{"compound": "intermetallic ScPt₂In", "space_group": "Fm3̄m, no. 225", "method": "PET-OMat-S (machine-learned potential)", "lowest optical phonon at the zone centre (negative if imaginary) [cm⁻¹]": 53.08}
{"compound": "L12-ordered Fe₃Pd", "method": "PET-OMat-S (machine-learned potential)", "lowest optical phonon at the zone centre (negative if imaginary) [cm⁻¹]": 132.0}
{"compound": "kesterite Na₂ZnSnS₄", "method": "r2SCAN+rVV10", "volume [Å³/atom]": 23.9}
{"compound": "TeO2", "space_group": "P3121", "experimental value": "TeO2 (P41212): cohesive energy = 3.57 eV per atom (heats of formation); TeO2 (α (paratellurite), P41212): density = 6 g/cm³ (single crystal)", "method": "r²SCAN", "density [g/cm³]": 5.60, "energy above competing phases [meV/atom]": -61, "cohesive energy [eV/atom]": 3.71}
{"compound": "ScSi₂O₅(OH)", "space_group": "P1̄, no. 2", "method": "r2SCAN+rVV10", "density [g/cm³]": 2.84, "cohesive energy [eV/atom]": 6.28}
{"compound": "iron vanadium molybdenum oxide (FeVMoO₇)", "space_group": "P1̄, no. 2", "method": "r2SCAN+U", "density [g/cm³]": 3.63}
{"compound": "lanthanum nickel aluminum oxide (La₂NiAlO₆)", "space_group": "R32, no. 155", "method": "r2SCAN+U", "remark": "the magnetic order is undecided", "largest atomic moment [μB]": 1.18, "magnetisation [T]": 0.10, "size of the spin polarisation at Fermi level [%]": 100, "lead of parallel spins over the best other order [meV per magnetic atom]": 0.0}
{"compound": "cerium rhodium silicide (CeRhSi)", "space_group": "P2₁3, no. 198", "method": "r²SCAN", "density [g/cm³]": 7.12, "energy above competing phases [meV/atom]": 16, "cohesive energy [eV/atom]": 5.69, "states at Fermi level [per eV per atom]": 0.47}
{"compound": "intermetallic Na₃Pd₄Tl₂", "space_group": "Immm, no. 71", "method": "r²SCAN", "volume [Å³/atom]": 23.0}
{"compound": "BaSr2Ta2O8", "space_group": "R-3m", "method": "HSE", "calculated band gap [eV]": 5.86}
{"compound": "sphalerite ZnSe", "system": "-0.8% equibiaxial strain in (001)", "experimental value": "unstrained ZnSe (F-43m): volume = 22.55 Å³/atom (diffraction)", "method": "Stillinger-Weber (force field)", "volume [Å³/atom]": 22.6}
{"compound": "Co2NbGa", "space_group": "Fm-3m", "system": "j: 0.44, double counting: fixed, kelvin: 600", "method": "PBEsol+DMFT at 600 K with J = 0.44 eV and a fixed double counting", "magnetic ions' share of the states at the poorer edge of the gap by DMFT, taken as 0 if there is no gap or a wide band sets it [%]": 0.0}